Computed values

monoclinic Ag1 Co4 Nb2 Ti1 [C2/m, no. 12] by LDA -> magnetic moment 0.15 Bohr magnetons per atom
monoclinic Gd1 I6 K3 [C2, no. 5] by r2SCAN+rVV10 -> average Bader volume per K atom 22.6 Å3, average Bader volume per Gd atom 18.4 Å3, average Bader volume per I atom 58.1 Å3
tetragonal Ba2 F1 In1 O3 [P4/nmm, no. 129], -1% isotropic strain within the (001) plane by DD-PBE0 -> computed band gap 4.69 eV; vs measured: unstrained Ba2 F1 In1 O3 (P4/nmm): band gap = 4.28 eV (powder, diffuse reflectance)
Y3Si5 on CdTe(110) by r²SCAN -> interfacial energy γ 0.02 J m-2
rhombohedral ordered Cs0.625Rb0.375Br [R-3m, no. 166] by r2SCAN+rVV10 -> splitting of the top two valence bands 0.00 eV
hexagonal In1 La1 O3 [P6_3cm, no. 185], for T = 600 K by r²SCAN -> wavenumber below which modes carry 50% of the heat in a polycrystal with 100 nm grains 63 cm⁻¹, wavenumber below which modes carry 90% of the heat in a polycrystal with 100 nm grains 140 cm⁻¹
monoclinic Co1 Nb1 Ru5 Ta3 [Cm, no. 8] by PET-OMat-S (machine-learned potential) -> E_form -0.26 eV atom⁻¹
monoclinic Ge1 Na5 P3 [P2_1/c, no. 14] by r²SCAN -> RMS atomic displacement (Na, a axis, 298 K) 0.149 angstrom, b-axis RMS displacement of Na at 298 K 0.157 angstrom, √⟨u_c²⟩ of Na at 298 K 0.153 angstrom, RMS atomic displacement (Ge, a axis, 298 K) 0.096 angstrom, b-axis RMS displacement of Ge at 298 K 0.099 angstrom, √⟨u_c²⟩ of Ge at 298 K 0.095 angstrom
rhombohedral Pt1 S2 [R-3m, no. 166], -2.4% isotropic strain within the (0001) plane by GFN1-xTB (tight binding) (remark: doubtful: it relaxed to a cell whose proportions differ from the given one's by over 8%) -> strain energy per atom 6.562 meV atom⁻¹, average of the two in-plane principal stresses (tension taken as positive) -2.469 GPa
hilgardite-type Pb2B5O9I by r2SCAN shifted to the HSE06 gap -> refractive index in the long-wavelength limit 2.03, ε_inf 4.11, n at 589 nm 2.10, long-wavelength refractive-index anisotropy 0.172, Δn(589 nm) 0.226, ν_d 18
tetragonal Cu4 Ga2 Ti1 Zn1 [P4/mmm, no. 123] by r²SCAN -> C11 229 GPa, C12 67.6 GPa, C13 121 GPa, C33 163 GPa, C44 80.6 GPa, C66 38.2 GPa
trigonal Gd1 I1 Si1 [P-3m1, no. 164], 155Gd Mössbauer spectroscopy by r2SCAN+rVV10 -> Gd Mössbauer isomer shift with respect to a source in SmPd3 0.64 mm/s, signed quadrupole coupling constant (QCC) of Gd -1.78 mm/s, Gd-site V_zz -4.04 ×10²¹ V/m², asymmetry parameter η of the Gd EFG tensor 0.00
In4AsPSb2 [I-4], -1% uniaxial strain along [001] by r2SCAN+D3(BJ)-ATM -> strain energy per atom 0.445 meV atom⁻¹, applied uniaxial stress (σ > 0 for tension) -0.460 GPa
monoclinic B4 O8 Te1 [C2/c, no. 15] by r²SCAN -> mean Bader charge on boron atoms 2.44 e, mean Bader charge on tellurium atoms 2.49 e, mean Bader charge on oxygen atoms -1.53 e
MoIrGe [F-43m] by HISS+SOC -> volume 16.7 Å^3/atom
Nb [Im-3m], +2% biaxial strain in the (001) plane by EAM (force field) -> strain energy per atom 9.049 meV atom⁻¹, average of the two in-plane principal stresses (tension taken as positive) 3.976 GPa
tetragonal Fe1 Sb2 Ti5 [I4/mcm, no. 140], (100) slab, Ti-terminated, with Sb beneath by r²SCAN -> vertical relaxation of surface titanium (negative towards the centre of the slab) -0.36 angstrom
tetragonal Co1 O6 Ta1 W1 [P4_2nm, no. 102] by r2SCAN+U -> mean Bader charge on cobalt atoms 1.46 e, mean Bader charge on tantalum atoms 3.05 e, mean Bader charge on tungsten atoms 2.92 e, mean Bader charge on oxygen atoms -1.24 e
monoclinic Mo2 V2 W3 [C2/m, no. 12] by r²SCAN -> unscreened plasma energy of the conduction electrons 6.50 eV, lowest principal unscreened plasma frequency 6.22 eV, lowest plasmon excitation energy 10.88 eV, LSPR quality factor −ε′/ε″ (λ = 633 nm) 0.02, solar energy absorption of an opaque layer 36 %, fraction of daylight transmitted by a 10-nm-thick film 17 %
hexagonal GaN, pair made of P on the N site and C on the Ga site (P_N–C_Ga) by r²SCAN (remark: C_Ga–P_N(+1) can rearrange into a lower defect; C_Ga–P_N can rearrange into a lower defect) -> relative energy of the most stable configuration found at 3.23 Å separation (q = +1, closest pair set to zero) 2.24 eV, relative energy of the most stable configuration found at 3.73 Å separation (q = +1, closest pair set to zero) 1.83 eV, relative energy of the most stable configuration found at 3.74 Å separation (q = +1, closest pair set to zero) 1.69 eV, relative energy of the most stable configuration found at 4.54 Å separation (q = +1, closest pair set to zero) 1.41 eV
hexagonal Sb2 Ti6 V1 [P-62m, no. 189] by HSE -> density of electronic states g(E) within roughly 0.4 eV on either side of the Fermi level 0.678 states/eV per atom
Ge2SSeTe2 [P2] by GGA-PBEsol -> avg. 1NN shell distance (Ge site) 2.412 angstrom
Mn4Al13Si4 [F-43m] by r2SCAN + SOC -> net spin magnetization 0.06 T
orthorhombic InS by r²SCAN -> r2SCAN high-frequency relative permittivity 8.48